Task: estimate the r2SCAN+U result for MnFe$_{2}$F$_{6}$ [P4$_{2}$/mnm].
Answer: compression modulus 104 GPa

Q: What does r2SCAN+U give for CaCo2(PO4)2 [C2/c]?
A: The compression modulus is 90 GPa.

Task: estimate the r²SCAN result for NbVS$_{2}$ [Pnma].
Answer: compression modulus 90 GPa

Q: What does GGA-PBEsol give for CoPd5Si3 [I-4m2]?
A: The compression modulus is 187 GPa.

Q: What does GGA-PBEsol give for Mg$_{2}$SiSe$_{4}$ [Fd$\bar{3}$m]?
A: The compression modulus is 64 GPa.

Task: estimate the r²SCAN result for HfNi$_{7}$ [Fm$\bar{3}$m].
Answer: compression modulus 199 GPa

Task: estimate the r²SCAN result for Ti4Co9Al3 [Pm-3m].
Answer: compression modulus 172 GPa

Q: What does r²SCAN give for LiClO4·H2O [C2/c]?
A: The compression modulus is 29 GPa.

Q: What does r²SCAN give for Mg2Ga5 [C2/m]?
A: The compression modulus is 57 GPa.

Q: What does GGA-PBEsol give for MgCdO$_{2}$ [R3m]?
A: The compression modulus is 108 GPa.

Task: estimate the r2SCAN+rVV10 result for Na3GdBr6 [P21/c].
Answer: compression modulus 21 GPa

Q: What does r2SCAN+U give for Cu$_{3}$MgMn$_{4}$O$_{12}$ [Im$\bar{3}$]?
A: The compression modulus is 225 GPa.

Q: What does r2SCAN+rVV10 give for Ta$_{2}$CTeSe [P3m1]?
A: The compression modulus is 69 GPa.

Q: What does r²SCAN give for Cr3Si-type Mo$_{3}$Si?
A: The compression modulus is 265 GPa.

Q: What does r²SCAN give for CaSc$_{3}$Se$_{4}$ [Cmmm]?
A: The compression modulus is 77 GPa.

Task: estimate the RPBE result for AlB2-type TaB$_{2}$.
Answer: compression modulus 294 GPa
When it is measured, the bulk modulus is 336.3 GPa (AlB2-type hexagonal, powder, equation of state from high-pressure X-ray diffraction).